Calculated properties

Task: estimate the DFT-r2SCAN result for BaMg$_{2}$Au$_{2}$ (I4/mmm, No. 139) (+1.5% uniaxial deformation along [001]).
Answer: unit-cell parameter a 4.440 Å, lattice parameter c 12.85 Å, theoretical density 7.605 g/cc, mean nearest-neighbour distance 2.915 Å, minimum distance from Au to its nearest neighbors 2.768 Å and largest Au–ligand distance in the first coordination shell 3.118 Å

Task: estimate the DFT-PBEsol result for Nb$_{\mathrm{Si}}$ (site 2 of 4) in SiO$_{2}$ (P1, No. 1) (dopant: Nb, 12.5%).
Answer: unit-cell parameter a 5.088 Å, cell length b 7.005 Å, lattice parameter c 7.182 Å, average bond length at the dopant site (4 nearest neighbors) 1.911 Å and atomic volume change ΔΩ/Ω$_{0}$ 2.956 %

Q: What does DFT-r2SCAN give for Mg$_{2}$Cd$_{3}$HgS$_{6}$ (Cm, No. 8)?
A: The unit-cell parameter a is 15.16 Å, the cell length b is 4.122 Å and the lattice parameter c is 9.774 Å.

Task: estimate the DFT-r2SCAN result for Lu$_{\mathrm{Ba}}$ (8-fold site) in Ba$_{6}$Ni$_{5}$O$_{15}$ (R32, No. 155) (1-in-6 replacement).
Answer: unit-cell parameter a 9.741 Å, lattice parameter c 12.78 Å, average bond length at the dopant site (8 nearest neighbors) 2.478 Å and atomic volume change ΔΩ/Ω$_{0}$ -3.749 %

Task: estimate the r2SCAN+D3(BJ) result for C4H8N2OS (P21/c) (at 4 GPa).
Answer: unit-cell parameter a 3.667 Å, cell length b 15.26 Å, lattice parameter c 9.236 Å, theoretical density 1.752 g/cc, mean nearest-neighbour distance 1.135 Å and minimum distance from H to its nearest neighbors 1.009 Å
Experiment gives C4H8N2OS (P21/c) a = 5.079, b = 14.342 Å (single crystal, 298 K, single-crystal X-ray diffraction, on the paper's own axes).

Task: estimate the DFT-r2SCAN result for Sn$_{\mathrm{In}}$ in InGa$_{3}$P$_{2}$Sb$_{2}$ (C2, No. 5) (1-in-4 replacement).
Answer: unit-cell parameter a 13.03 Å, cell length b 5.925 Å, lattice parameter c 5.944 Å, average bond length at the dopant site (4 nearest neighbors) 2.719 Å and atomic volume change ΔΩ/Ω$_{0}$ 0.971 %

Q: What does DFT-r2SCAN give for In$_{2}$Ti$_{2}$O$_{7}$ (C2/m, No. 12)?
A: The unit-cell parameter a is 6.493 Å, the cell length b is 9.065 Å, the lattice parameter c is 5.208 Å, the theoretical density is 4.822 g/cc, the mean nearest-neighbour distance is 1.882 Å and the conventional unit cell angle β is 100.7 deg.

Task: estimate the DFT-r2SCAN result for Pt$_{\mathrm{Ni}}$ in YNi$_{4}$Zn$_{8}$ (C2/m, No. 12) (1-in-8 replacement).
Answer: unit-cell parameter a 9.892 Å, cell length b 8.505 Å, lattice parameter c 5.037 Å, average bond length at the dopant site (10 nearest neighbors) 2.603 Å and atomic volume change ΔΩ/Ω$_{0}$ 2.004 %